Zn5Ir6Ti (space group Cmmm, No. 65) was studied in DFT-r2SCAN, where its ΔE_hull equals 42 meV per atom, its atomisation energy per atom equals 4.97 eV per atom, its DOS at the Fermi level equals 0.37 per eV per atom, its γ_bare equals 10.4 mJ/(mol K²), its mass density equals 15.45 g/cm^3 and its energy of formation including the spin-orbit interaction equals -0.387 eV per atom. Within PET-OMAD-S (machine-learned potential), m-HfO2 (under 6 GPa) is found to have a wavenumber of the lowest-lying optical phonon at the Brillouin zone centre (negative if imaginary) of 134.8 cm-1, an average linear thermal expansion coefficient at room temperature of 5.184 ×10⁻⁶ K⁻¹, a mode-averaged Grüneisen parameter at room temperature of 0.960, a Cp(300 K) of 56.19 J/(mol K) and an entropy at 298.15 K of 53.79 J/(mol K). When HfO2 (P21/c) at ambient pressure is measured, the heat capacity is 60.3 J/(mol K) (298.15 K, evaluated compilation). When HfO2 (monoclinic, P21/c) at ambient pressure is measured, the linear thermal expansion coefficient is 6.5 10⁻⁶/K (273 to 673 K) and the standard entropy is 14.18 cal/(mol K) (298 K).